## Ge2SnN4 in I-42d, #122
PET-MAD-S 1.6 (machine-learned potential) results
ΘD (elastic): 527.9 K

## NiCuAl2 in P4/mmm, #123
DFT (PBEsol) results
ΘD (elastic): 492.0 K

## NbRuRhCu in P4mm
DFT (PBEsol) results
ΘD (elastic): 401.7 K

## AlB2-type niobium diboride, at 8 GPa
DFT (PBEsol) results
ΘD (elastic): 915.9 K
measured: NbB2 (P6/mmm) at ambient pressure: Debye temperature = 846 K (polycrystal, calorimetric, low-temperature specific heat)

## BeWO4 (beryllium tungstate) in F-43m, #216
DFT (PBEsol) results
ΘD (elastic): 347.5 K

## KSnP in P63mc
rev-vdW-DF2 results
ΘD (elastic): 247.7 K

## Na3LiBr4 in Pm-3m
PET-OMAD-S (machine-learned potential) results
ΘD (elastic): 227.2 K

## RuMo in P-6m2, #187
DFT (PBEsol) results
ΘD (elastic): 463.1 K

## β-lutetium disilicate
DFT (PBEsol) results
ΘD (elastic): 464.8 K

## NiAs-type lanthanum monoiodide
DFT (PBEsol) results
ΘD (elastic): 235.6 K

## BeZnS2 in P-4m2, #115
DFT (PBEsol) results
ΘD (elastic): 476.6 K

## BaAlSiH in P3m1, #156
DFT (PBEsol) results
ΘD (elastic): 389.6 K

## wurtzite aluminium nitride in P6_3mc, #186
DFT (PBEsol) results
ΘD (elastic): 917.3 K
measured: Debye temperature = 1150 K (298 K)

## B2 ScCu in Pm-3m, #221
r2SCAN meta-GGA results
ΘD (elastic): 367.6 K

## YLuP2O8 in I-4m2
DFT (PBE) results
ΘD (elastic): 505.9 K

## ordered Ga0.5Al0.5P in P3m1, #156
DFT (PBEsol) results
ΘD (elastic): 465.9 K

## CoCuAl2 in Fm-3m, #225
DFT (PBEsol) results
ΘD (elastic): 493.2 K

## TiTaW2 in P4/mmm
DFT (PBE) results
ΘD (elastic): 276.0 K

## ordered Ga0.5Al0.5Sb in P-4m2, #115
DFT (PBEsol) results
ΘD (elastic): 268.4 K

## WAlC2 in P3m1, #156
DFT (PBEsol) results
ΘD (elastic): 414.2 K

## GaBP2 in P-4m2, -1% biaxial strain in the (001) plane
DFT (PBEsol) results
ΘD (elastic): 615.0 K

## AlCu in P6_3/mmc, #194
DFT (PBEsol) results
ΘD (elastic): 431.2 K

## ordered Cs0.5Na0.5F in P4/mmm, #123
DFT (PBEsol) results
ΘD (elastic): 230.9 K

## L10 PdZn in P4/mmm
DFT (PBE) results
ΘD (elastic): 305.7 K